Calculations on NiAs-type TiS with DFT-PBEsol yield an elastic stiffness c13 of 109.2 GPa, an elastic stiffness c33 of 329.4 GPa, an elastic stiffness c44 of 182.4 GPa, a ν$_{H}$ of 0.223, a longitudinal sound speed in the polycrystalline material of 7.962 km/s and a transverse wave speed c$_{T}$ in a polycrystalline solid of 4.755 km/s.
With r²SCAN + spin-orbit coupling, we obtain for LaPI (C2/m) a hole-band spin splitting of 0.00 meV, a linear spin-splitting coefficient for holes of 0.00 eV Å, a conduction-band spin splitting of 0.00 meV and a CB spin-splitting coefficient α of 0.00 eV Å.
With DFT-r2SCAN, we obtain for FeCo$_{2}$Pt$_{6}$ (Fmmm) a nearest-neighbour bond length d(Co–Pt) of 2.64 angstrom and a nearest-neighbour bond length d(Fe–Pt) of 2.64 angstrom.
Calculations on RbK2PuBr6 (P21/c) with r²SCAN+U yield an average QTAIM atomic volume of Rb of 29.2 Å³, an average QTAIM atomic volume of K of 23.4 Å³, an average QTAIM atomic volume of Pu of 21.5 Å³ and an average QTAIM atomic volume of Br of 45.5 Å³.
With DFT-r2SCAN, we obtain for Hf$_{2}$Pd$_{2}$Au$_{2}$InAl (P-4m2) a partial DOS of Hf 5d states at E$_{F}$ per eV and Hf atom of 0.80, a partial DOS of Pd 4d states at E$_{F}$ per eV and Pd atom of 0.22, a partial DOS of Au 5d states at E$_{F}$ per eV and Au atom of 0.12, a partial DOS of In 5s states at E$_{F}$ per eV and In atom of 0.027, a partial DOS of In 5p states at E$_{F}$ per eV and In atom of 0.25 and a partial DOS of Al 3p states at E$_{F}$ per eV and Al atom of 0.35.
With DFT-r2SCAN, we obtain for CdCl2-type NiCl$_{2}$ a volume per atom of 20.8 Å3/atom. In experiments on it, the volume is 20.31 Å³/atom (diffraction).
With r²SCAN+U, by a search for non-collinear orders, we obtain for AgFe$_{2}$OF$_{5}$ (Pmma) a net magnetisation with non-collinear spins allowed of 0.00 μB per formula unit.
With DFT-HSE06, we obtain for CrGeNbO$_{6}$ (P4$_{2}$nm) a high-frequency dielectric constant of 4.95, a refr. index of 2.22, a birefringence Δn of 0.152, a normal-incidence reflectance below the band gap of 0.144 and an electronic polarizability volume of 12.6 Å³ per formula unit.